Calculated properties

r²SCAN gives Hf₆IrSb₂ (P6̄2m, no. 189) a bulk modulus K of 138 GPa. PET-OMat-S (machine-learned potential) gives Ru₃Ga (Fm3̄m, no. 225) a bulk modulus K of 232 GPa. r²SCAN gives AgCu₂SnSe₄ (I4̄2m, no. 121) a bulk modulus K of 62 GPa. r2SCAN+U predicts that Ti₂O₃ (Immm, no. 71) has a bulk modulus K of 186 GPa. In the lab, Ti2O3 (R-3c) shows a bulk modulus of 206 GPa (powder, synchrotron X-ray diffraction in a diamond anvil cell). r2SCAN+rVV10 predicts that K2Te3 (Pnma) has a bulk modulus K of 18 GPa. r²SCAN predicts that β-Mg₃As₂ (P3̄m1, no. 164) has a bulk modulus K of 59 GPa. r²SCAN gives ordered Ga₀.₂₅Al₀.₇₅N (P4̄3m, no. 215) a bulk modulus K of 207 GPa. r²SCAN gives Na₃AgIn₂ (Fd3̄m, no. 227) a bulk modulus K of 25 GPa. r²SCAN predicts that BaBe₂P₂ (I4/mmm, no. 139) has a bulk modulus K of 71 GPa. r²SCAN predicts that Y₁₀FeCd₃ (P6₃/mmc, no. 194) has a bulk modulus K of 50 GPa. PET-OMat-S (machine-learned potential) predicts that YCuOS (P4/nmm, no. 129) has a bulk modulus K of 92 GPa. r²SCAN gives CaMg₄Au (Pmma, no. 51) a bulk modulus K of 43 GPa. PET-MAD-S 1.6 (machine-learned potential) predicts that Y₃LiAl₂ (P4/mmm, no. 123) has a bulk modulus K of 43 GPa. PET-OMat-S (machine-learned potential) predicts that Ti₂Ag₃ (Cmcm, no. 63) has a bulk modulus K of 106 GPa. r2SCAN+rVV10 gives HfZnGa₁₁As₁₃ (P1, no. 1) a bulk modulus K of 74 GPa. r2SCAN+rVV10 gives YCuTeSe (P2₁/c, no. 14) a bulk modulus K of 65 GPa. HSE predicts that SrCdSi (P6₃/mmc, no. 194) has a bulk modulus K of 46 GPa. PET-OMAD-S+D3(BJ) (machine-learned potential) predicts that InPS₂Se₂ (C2, no. 5) has a bulk modulus K of 29 GPa. r2SCAN+rVV10 predicts that RuOBr₂ (Immm, no. 71) has a bulk modulus K of 51 GPa. r²SCAN gives AuBe5-type GdCu₅ a bulk modulus K of 120 GPa. GGA-PBEsol gives ordered Na₃GaAs₁.₅P₀.₅ (Cm, no. 8) a bulk modulus K of 21 GPa. r²SCAN gives Pd₃Ag₃Au₂ (Pmmm, no. 47) a bulk modulus K of 143 GPa. r²SCAN gives MgNiZn11 (C2/m) a bulk modulus K of 94 GPa. r²SCAN predicts that SrPd₆Sn₄ (P6̄m2, no. 187) has a bulk modulus K of 114 GPa.